Q: What does isotropic Eliashberg theory in PBEsol give for SrGa2 [P6/mmm]?
A: The superconducting critical temperature Tc from the isotropic Eliashberg equations is 0.2 K.

Experiment gives ScCl3 (R-3) a density of 2.39 g/cm³ (D0_5 type) and a cohesive energy of 4.45 eV per atom (heats of formation).
Q: What does r2SCAN+rVV10 give for ScCl3 [R-3]?
A: The crystal density is 2.46 g cm⁻³, the decomposition energy (negative if stable) is -741 meV atom⁻¹ and the cohesion energy is 4.55 eV atom⁻¹.

Q: What does isotropic Eliashberg theory in PBEsol give for SrNiSn2 [Cmcm]?
A: The superconducting critical temperature Tc from the isotropic Eliashberg equations is 0.3 K.

Task: estimate the DFT-PBEsol result for SbB2N3 [Cmc21].
Answer: softest optical mode frequency at q = 0 (negative if unstable) 64.03 cm⁻¹

In experiments on W2CoB2 (Immm), a = 3.177 Å (quoted experimental cell, on the paper's own axes).
Task: estimate the DFT-PBEsol result for W2CoB2 [Immm].
Answer: lattice parameter along the a axis 3.162 Å, length of lattice vector b 4.526 Å, c 7.047 Å, crystal density 14.76 g cm⁻³ and ⟨dNN⟩ 2.091 Å

Task: estimate the r2SCAN+rVV10 result for LiMg4Sn2B6 [P-3m1].
Answer: mean atomic volume 13.0 Å³/atom

Q: What does r2SCAN+rVV10 give for In2ZrBr6 [I4/m]?
A: The crystal density is 4.70 g cm⁻³, the decomposition energy (negative if stable) is 5 meV atom⁻¹ and the cohesion energy is 3.48 eV atom⁻¹.

Task: estimate the DFT-r2SCAN result for SnSi3 [P-4m2] (+1.5% biaxial strain in (001), no Poisson relaxation).
Answer: ⟨dNN⟩ 2.464 Å, shortest Si–neighbor distance in the first coordination shell 2.424 Å and longest center-to-vertex distance in the Si coordination polyhedron 2.584 Å

Q: What does DFT-r2SCAN give for BC2P [I-42d]?
A: The magnetization M is 0.00 Bohr magnetons per atom.

Q: What does DFT-r2SCAN give for LiMgNiSi [F-43m]?
A: The mean atomic volume is 12.6 Å³/atom.

Task: estimate the r2SCAN, averaged at 300 K result for Li3FeN2 [Ibam].
Answer: avg. mh* 3.94 m_0

Q: What does DFT-PBEsol give for C15 ZrMo2 [Fd-3m]?
A: The room-temperature resistivity is 12.8 μΩ cm.